compound, space group, functional, result, experiment
C15 CaAl2, "Fd-3m, No. 227", r²SCAN, electron–phonon coupling constant λ 0.34; percentage of the electron-phonon coupling constant λ from the three lowest branches 15 %; critical temperature for superconductivity 0.00 K; anisotropic superconducting transition temperature 0.00 K; Sommerfeld constant γ including the electron-phonon factor (1 + λ) 3.9 mJ/(K² mol of formula units); sum of the spin-up and spin-down DOS at the Fermi energy 0.41 per eV per atom, -
rock-salt PaAs, -, PBEsol + SOC, electron–phonon coupling constant λ 0.09; percentage of the electron-phonon coupling constant λ from the three lowest branches 81 %; critical temperature for superconductivity 0.00 K; anisotropic superconducting transition temperature 0.00 K; Sommerfeld constant γ including the electron-phonon factor (1 + λ) 7.3 mJ/(K² mol of formula units); sum of the spin-up and spin-down DOS at the Fermi energy 1.43 per eV per atom, -
Sc4InS2, "Cmcm, No. 63", r²SCAN, electron–phonon coupling constant λ 0.37; percentage of the electron-phonon coupling constant λ from the three lowest branches 19 %; critical temperature for superconductivity 0.17 K; anisotropic superconducting transition temperature 0.19 K; McMillan superconducting critical temperature 0.20 K; critical temperature T_c estimated with the Allen–Dynes equation 0.20 K, -
CoSn-type NiIn, -, r²SCAN, electron–phonon coupling constant λ 0.18; percentage of the electron-phonon coupling constant λ from the three lowest branches 18 %; critical temperature for superconductivity 0.00 K; anisotropic superconducting transition temperature 0.00 K; Sommerfeld constant γ including the electron-phonon factor (1 + λ) 2.3 mJ/(K² mol of formula units); sum of the spin-up and spin-down DOS at the Fermi energy 0.41 per eV per atom, -
Nb2AuSn, I4/mmm, PBEsol + SOC, electron–phonon coupling constant λ 0.25; percentage of the electron-phonon coupling constant λ from the three lowest branches 31 %; critical temperature for superconductivity 0.00 K; anisotropic superconducting transition temperature 0.00 K; Sommerfeld constant γ including the electron-phonon factor (1 + λ) 4.2 mJ/(K² mol of formula units); sum of the spin-up and spin-down DOS at the Fermi energy 0.36 per eV per atom, -
Zr3O, "R32, No. 155", r²SCAN, electron–phonon coupling constant λ 0.24; percentage of the electron-phonon coupling constant λ from the three lowest branches 17 %; critical temperature for superconductivity 0.00 K; anisotropic superconducting transition temperature 0.00 K; Sommerfeld constant γ including the electron-phonon factor (1 + λ) 3.9 mJ/(K² mol of formula units); sum of the spin-up and spin-down DOS at the Fermi energy 0.34 per eV per atom, -
LaSn2, "Cmmm, No. 65", r²SCAN, electron–phonon coupling constant λ 0.53; percentage of the electron-phonon coupling constant λ from the three lowest branches 34 %; critical temperature for superconductivity 0.84 K; anisotropic superconducting transition temperature 0.89 K; McMillan superconducting critical temperature 0.97 K; critical temperature T_c estimated with the Allen–Dynes equation 1.0 K, -
TaW3, P2/m, PBEsol + SOC, electron–phonon coupling constant λ 0.16; percentage of the electron-phonon coupling constant λ from the three lowest branches 30 %; critical temperature for superconductivity 0.00 K; anisotropic superconducting transition temperature 0.00 K; Sommerfeld constant γ including the electron-phonon factor (1 + λ) 3.9 mJ/(K² mol of formula units); sum of the spin-up and spin-down DOS at the Fermi energy 0.36 per eV per atom, -
ThTc2, P63/mmc, PBEsol + SOC, electron–phonon coupling constant λ 0.66; percentage of the electron-phonon coupling constant λ from the three lowest branches 23 %; critical temperature for superconductivity 2.3 K; anisotropic superconducting transition temperature 2.3 K; McMillan superconducting critical temperature 2.7 K; critical temperature T_c estimated with the Allen–Dynes equation 2.7 K, superconducting temperature = 5.3 K (C-14)
CsCl-type YAg, -, r²SCAN, electron–phonon coupling constant λ 0.35; percentage of the electron-phonon coupling constant λ from the three lowest branches 61 %; critical temperature for superconductivity 0.00 K; anisotropic superconducting transition temperature 0.00 K; Sommerfeld constant γ including the electron-phonon factor (1 + λ) 3.5 mJ/(K² mol of formula units); sum of the spin-up and spin-down DOS at the Fermi energy 0.56 per eV per atom, superconducting temperature = 0.33 K (B2 (CsCl type))
Hf3Cu4Si2, P-62m, r²SCAN, electron–phonon coupling constant λ 0.27; percentage of the electron-phonon coupling constant λ from the three lowest branches 20 %; critical temperature for superconductivity 0.00 K; anisotropic superconducting transition temperature 0.00 K; Sommerfeld constant γ including the electron-phonon factor (1 + λ) 10 mJ/(K² mol of formula units); sum of the spin-up and spin-down DOS at the Fermi energy 0.37 per eV per atom, -
fluorite protactinium dioxide, -, PBEsol + SOC, electron–phonon coupling constant λ 0.35; percentage of the electron-phonon coupling constant λ from the three lowest branches 28 %; critical temperature for superconductivity 0.16 K; anisotropic superconducting transition temperature 0.63 K; McMillan superconducting critical temperature 0.20 K; critical temperature T_c estimated with the Allen–Dynes equation 0.20 K, -
HfB12, Fm-3m, PBEsol + SOC, electron–phonon coupling constant λ 0.69; percentage of the electron-phonon coupling constant λ from the three lowest branches 62 %; critical temperature for superconductivity 3.7 K; anisotropic superconducting transition temperature 3.6 K; McMillan superconducting critical temperature 4.8 K; critical temperature T_c estimated with the Allen–Dynes equation 5.0 K, -
rock-salt indium monotelluride, -, r²SCAN, electron–phonon coupling constant λ 0.79; percentage of the electron-phonon coupling constant λ from the three lowest branches 62 %; critical temperature for superconductivity 3.3 K; anisotropic superconducting transition temperature 3.4 K; McMillan superconducting critical temperature 3.5 K; critical temperature T_c estimated with the Allen–Dynes equation 3.6 K, "electron–phonon coupling constant = 0.63 (cubic rocksalt, by McMillan's formula, specific heat with McMillan formula), superconducting temperature = 3.5 K (NaCl type, metastable, retained from high pressure, approximate)"
MnNb3S6, P6322, GGA-PBEsol, EPC constant λ for minority-spin electrons 0.049; electron–phonon transport coupling constant λ_tr for minority-spin carriers 0.056, -
Y3Mg3CuZn2, "P-62m, No. 189", r²SCAN, electron–phonon coupling constant λ 0.46; percentage of the electron-phonon coupling constant λ from the three lowest branches 29 %; critical temperature for superconductivity 0.58 K; anisotropic superconducting transition temperature 0.64 K; McMillan superconducting critical temperature 0.67 K; critical temperature T_c estimated with the Allen–Dynes equation 0.68 K, -